Calculated properties

cubic ScAg4In (F-43m)
functional: r²SCAN
per-atom electron population of the occupied Sc(3d) states: 1.7
mean energy of the filled scandium 3d states measured from the Fermi level: -1.84 eV
per-atom electron population of the occupied Ag(4d) states: 9.8
mean energy of the filled silver 4d states measured from the Fermi level: -4.99 eV
per-atom electron population of the occupied In(5s) states: 1.4
mean energy of the filled indium 5s states measured from the Fermi level: -5.63 eV

cubic MoIr7 (Fm-3m), neutral Mo-on-Ir antisite defect (Mo_{Ir}) (next to 12 Ir), 32-atom cell, Ir-rich
functional: rMS-RPBEl
remark: doubtful: it includes the strain energy of another functional's geometry
ΔE_f: -0.02 eV

tetragonal Ba2CuAuN (P4/mmm)
functional: r2SCAN+rVV10
ρλ product along the least favorable axis: 21.9 ×10⁻¹⁶ Ω m²

orthorhombic Mg2MnGaN4 (Pmn2_1)
functional: r²SCAN
magnetic moment on the manganese atom: 1.61 μB

monoclinic Mg2Ag2Ga2Se5I (Cc), far pair
functional: LDA
remark: doubtful: it includes the strain energy of another functional's geometry
pair interaction energy E_int (negative values indicate attraction): 0.121 eV

orthorhombic Cr5Ga (Cmmm)
functional: r²SCAN
logarithmic derivative of the magnetic moment with respect to volume: 1.43
inverse volume compressibility: 110 GPa

monoclinic CdBiS2Br (C2/m)
functional: MS-B86bl
volume per atom: 26.5 Å³ per atom
lab value: volume 24.94 Å³/atom (293 K, diffraction)

CaCu5-type SrPt5
functional: r²SCAN
elastic constant C11: 249 GPa
elastic constant C12: 115 GPa
elastic constant C13: 129 GPa
elastic constant C33: 367 GPa
elastic constant C44: 72.9 GPa

Li3MnPu2Se6 (C2/m)
functional: r²SCAN
Mn-projected spin moment magnitude from a calculation with spin-orbit coupling: 4.42 μB
Pu-projected spin moment magnitude from a calculation with spin-orbit coupling: 4.36 μB
net μ_spin (SOC): 13.71 μB per formula unit

rhombohedral Co5Te6 (R-3), (10-11) surface plane, 5.4 Å film
functional: HSE06
work function: 4.78 eV

Sr2YInAg2Se6 (Cm)
functional: PBEsol
theoretical density: 5.963 g/cm^3
mean nearest-neighbour distance: 2.760 Å
cell length a: 18.08 Å
lattice constant b: 4.046 Å
unit cell dimension c: 8.371 Å
cell angle beta (conventional cell): 103.6 degrees

hexagonal Sc3Pt2Ag3 (P-62m)
functional: PBEsol
heat of formation: -0.71 eV per atom